{"compound": "monoclinic Cu3AgZn2Si2S8", "space_group": "C2", "method": "MS-PBEl", "theoretical band gap Eg [eV]": 1.5}
{"compound": "rhombohedral Ta3V3Rh2", "space_group": "R32", "system": "(10-10) face, 10.0 Å thick film", "method": "DFT (PBEsol)", "theoretical band gap Eg [eV]": 0.0}
{"compound": "EuBr2", "space_group": "Fm-3m", "method": "HSE06 hybrid DFT", "theoretical band gap Eg [eV]": 3.6}
{"compound": "tetragonal Rh3Ni3Ru2Al8", "space_group": "P4mm", "method": "DFT-LDA", "theoretical band gap Eg [eV]": 0.0}
{"compound": "Na2LiZnCl5", "space_group": "Cmc21", "method": "HSE06 hybrid DFT", "theoretical band gap Eg [eV]": 5.6}
{"compound": "BaSrCaMoO6", "space_group": "F-43m", "method": "HSE06 hybrid DFT", "theoretical band gap Eg [eV]": 3.4}
{"compound": "Li2AgNpCl8", "space_group": "P-1", "method": "HSE06 hybrid DFT", "theoretical band gap Eg [eV]": 1.5}
{"compound": "orthorhombic Au6CdAg", "space_group": "Cmmm", "method": "HSE12", "theoretical band gap Eg [eV]": 0.0}
{"compound": "rhombohedral ScSbPo3", "space_group": "R3m", "method": "HSE06+D3", "remark": "without spin-orbit coupling", "theoretical band gap Eg [eV]": 0.2}
{"compound": "tetragonal Hf2WAu", "space_group": "P4/mmm", "method": "HSE06 hybrid DFT", "theoretical band gap Eg [eV]": 0.0}
{"compound": "cubic Rb2NaMoF6", "space_group": "Fm-3m", "method": "HSE06 hybrid DFT", "theoretical band gap Eg [eV]": 4.5}
{"compound": "Hf3S5Se", "space_group": "R3", "method": "DD-PBE0", "theoretical band gap Eg [eV]": 1.7, "experimental value": "Hf3S5Se (alloy, P-3m1): band gap 1.73 eV (300 K, optical absorption edge)"}
{"compound": "tetragonal CsMg2Cd2As3", "space_group": "P4mm", "method": "HSE06 hybrid DFT", "theoretical band gap Eg [eV]": 1.6}
{"compound": "trigonal NaRhS2", "space_group": "P-3m1", "method": "HSE06 hybrid DFT", "theoretical band gap Eg [eV]": 2.1}
{"compound": "tetragonal Fr2SnAt2Cl2", "space_group": "I4/mmm", "method": "HSE06 hybrid DFT", "theoretical band gap Eg [eV]": 2.0}
{"compound": "Pt3Sn2Ge2", "space_group": "C2/m", "method": "HSE06 hybrid DFT", "theoretical band gap Eg [eV]": 0.0}